DFT results

Na2Mo2O7 [P21]; r2SCAN+rVV10; formation energy -2.19 eV/atom; vs experimental value: Na2Mo2O7 (Cmce): formation enthalpy = -2245.1 kJ/mol (298 K)
Ba2AgTaO6 [Fm-3m]; r2SCAN; formation energy -2.45 eV/atom
Ti2W2AlC3 [P3m1], +1% biaxial strain in the (0001) plane; r2SCAN; volume 12.1 Å³/atom
rock-salt calcium monosulfide [Fm-3m], at 4 GPa; PBEsol on HSE06 bands + SOC; electron mobility at 300 K (mean over directions) 105.2 cm²/(V s); hole mobility at 300 K (mean over directions) 48.11 cm²/(V s)
rock-salt KCl [Fm-3m]; HSE06; computed band gap 6.50 eV; vs experimental value: band gap = 8.1 eV (threshold of recombination-luminescence excitation)
Dy3BiGe3S12 [R3c]; r2SCAN; density 5.15 g/cm³; energy above competing phases 29 meV/atom
RbAu2 [Fd-3m]; r2SCAN; volume 23.9 Å³/atom
Sr2GaHf2N5 [P3m1]; r2SCAN; net magnetic moment 0.00 μB/atom
ordered Ga0.25Al0.75N [I-42m], -4.5% biaxial strain in the (100) plane; AM05 (remark: doubtful); hole mass (harmonic mean over directions) 0.916 m_e
CuScSnS3 [Cmc21]; r2SCAN; formation energy -1.13 eV/atom
perovskite CsCaH3 [Pm-3m]; HSE06; computed least direct gap 4.30 eV
CaFeO2Br [P4mm]; r2SCAN+rVV10; volume 17.0 Å³/atom
KCo4O8 [I4/m], double counting: following, kelvin: 600; PBEsol+DMFT at 600 K, paramagnetic; paramagnet's gap by DMFT 0.0 eV; mass enhancement by DMFT 1.8; electronic heat capacity coefficient γ by DMFT, per formula unit 97.5 mJ/(mol K²); paramagnet's largest lasting local moment along one axis by DMFT 0.5 μB; largest instantaneous local moment along one axis by DMFT 1.46 μB
ScPb3Se4 [Pm-3m]; PBE; elastic Debye temperature 191.5 K
ZnTe2O5 [Pbcn]; r2SCAN; formation energy -1.21 eV/atom
SrGa3 [Cmcm]; r2SCAN+rVV10; volume 22.2 Å³/atom
Mg2VF6 [P4_2/mnm]; r2SCAN; volume 11.4 Å³/atom
BiBr2Cl [Cmcm]; HSE06+D3; computed band gap 3.04 eV
ordered W0.5Mo0.5O2 [P-6m2]; PBE+D3(BJ); mean electron effective mass 0.65 m_e
CaInBr3 [Cmcm]; r2SCAN+rVV10; density-of-states mass of the electrons 0.50 mₑ; electron mass in the lightest direction 0.45 mₑ; electron mass in the heaviest direction 0.62 mₑ; electrons' distance to the next band at their edge 0.92 eV; density-of-states mass of the holes 1.58 mₑ; hole mass in the lightest direction 1.16 mₑ
Sc3AlN [Pm-3m], wavelength: 555, thickness: 200; PBEsol; least plasma energy over polarisations 3.07 eV; ratio of the second-greatest to the greatest of the three principal plasma energies 1; width of the clear window above the lowest plasmon 0.19 eV; reflectance at 555 nm 61 %; plasmonic quality −ε1/ε2 at 555 nm 0.08; lightness L* 81
CaF2 [Fm-3m], +2% biaxial strain in the (001) plane; r2SCAN; lowest optical phonon at the zone centre (negative if imaginary) 251.1 cm⁻¹
rutile titanium(IV) oxide(110) slab; r2SCAN+rVV10; surface semilocal ionisation energy 7.56 eV; surface semilocal electron affinity 5.34 eV; vs experimental value: surface ionisation energy = 8.2 eV ((110) face); TiO2 (rutile, P42/mnm): surface electron affinity = 3.9 eV (approximate)
zinc-blende ZnS [F-43m], at 7.5 GPa; PBEsol (remark: doubtful); mean linear thermal expansion coefficient at 300 K 2.651 10⁻⁶/K; vs experimental value: ZnS (zinc blende, F-43m) at ambient pressure: linear thermal expansion coefficient = 6.6 10⁻⁶/K (298 K)